orthorhombic Al2GaInCu4S8 (Amm2)
functional: SevenNet-0 (machine-learned potential)
formation energy from the elements: -0.68 eV per atom

rhombohedral Pb4SnSe4Te (R3m)
functional: DFT-LDA
remark: doubtful: it includes the strain energy of another functional's geometry
formation energy from the elements: -0.52 eV per atom

layered perovskite Sr2RuO4 (I4/mmm)
functional: DFT (PBEsol)
formation energy from the elements: -2.19 eV per atom

Ga2AlAsSb2 (I-4m2)
functional: r2SCAN meta-GGA
formation energy from the elements: 0.07 eV per atom

orthorhombic NiNbSi3 (Cmmm)
functional: PET-OMat-S (machine-learned potential)
formation energy from the elements: -0.31 eV per atom

orthorhombic Au5CaGe2 (Immm)
functional: r2SCAN meta-GGA
formation energy from the elements: -0.27 eV per atom

triclinic VAg2Cs4PS8 (P-1)
functional: HSE06 hybrid DFT
formation energy from the elements: -0.99 eV per atom

MoNiP (P4/nmm)
functional: r2SCAN meta-GGA
formation energy from the elements: -0.49 eV per atom

zircon-type VScO4
functional: HSE06 hybrid DFT
formation energy from the elements: -3.05 eV per atom

cubic InAgMg3 (Pm-3m)
functional: r2SCAN meta-GGA
formation energy from the elements: -0.12 eV per atom

VMoNi8 (P4/m)
functional: SevenNet-0 (machine-learned potential)
formation energy from the elements: -0.18 eV per atom

LaSc2Ag (P4mm)
functional: r2SCAN meta-GGA
formation energy from the elements: -0.09 eV per atom

InSe3 (P1)
functional: optB86b-vdW
remark: doubtful: it includes the strain energy of another functional's geometry
formation energy from the elements: -0.24 eV per atom

monoclinic Ba2SOCl2 (C2)
functional: r2SCAN+D3(BJ)
formation energy from the elements: -2.49 eV per atom

monoclinic Mn4SiO7TeCl2 (P21/m)
functional: r2SCAN+U+rVV10
formation energy from the elements: -2.04 eV per atom

orthorhombic SrSb2 (Cmm2)
functional: r2SCAN+rVV10
formation energy from the elements: -0.80 eV per atom

TaPt2Cu (Pmmm)
functional: DFT-LDA
remark: doubtful: it includes the strain energy of another functional's geometry
formation energy from the elements: -0.52 eV per atom

monoclinic Ga3Cu2Sr2 (C2/m)
functional: r2SCAN meta-GGA
formation energy from the elements: -0.32 eV per atom

triclinic Sn8Ag2Ir (P-1)
functional: r2SCAN meta-GGA
formation energy from the elements: 0.05 eV per atom

Sb1.75Y0.25S3 (Pnma), random alloy
functional: r2SCAN+rVV10
formation energy from the elements: -0.57 eV per atom

BaCuGa3 (Cmcm)
functional: r2SCAN meta-GGA
formation energy from the elements: -0.39 eV per atom

monoclinic ZrCu2SeS2 (C2/m)
functional: r2SCAN meta-GGA
formation energy from the elements: -0.98 eV per atom

cubic MnCo2Ge (Fm-3m)
functional: r2SCAN+D3
formation energy from the elements: -0.31 eV per atom
experiment: formation enthalpy -126.4 kJ/mol (powder, 298 K, high-temperature direct synthesis calorimetry)

CoCl2·4H2O (P21/c)
functional: r2SCAN+U+rVV10
formation energy from the elements: -1.10 eV per atom
experiment: CoCl2(H2O)4 (phase not stated): formation enthalpy -1537 kJ/mol (298.15 K)

rhombohedral Ga7PAs4Sb2 (R3m)
functional: DFT-LDA
formation energy from the elements: -0.25 eV per atom

triclinic Zn3Mg3S5Se (P1)
functional: DFT (PBEsol)
formation energy from the elements: -1.07 eV per atom

hexagonal CuInLa2Si2 (P-6m2)
functional: r2SCAN meta-GGA
formation energy from the elements: -0.62 eV per atom

trigonal Zr3Hf2N4 (P-3m1)
functional: r2SCAN meta-GGA
formation energy from the elements: -1.74 eV per atom

B2 ScAg (Pm-3m)
functional: revPBE
formation energy from the elements: -0.28 eV per atom
experiment: formation enthalpy -52.5 kJ/mol, or -0.272 eV/atom

orthorhombic Ta2ScS4 (Imm2)
functional: r2SCAN meta-GGA
formation energy from the elements: -1.48 eV per atom

tetragonal AlTaHf2 (P4/mmm)
functional: r2SCAN meta-GGA
formation energy from the elements: -0.17 eV per atom

cubic ZnIrHfMg (F-43m)
functional: rVV10
formation energy from the elements: -0.48 eV per atom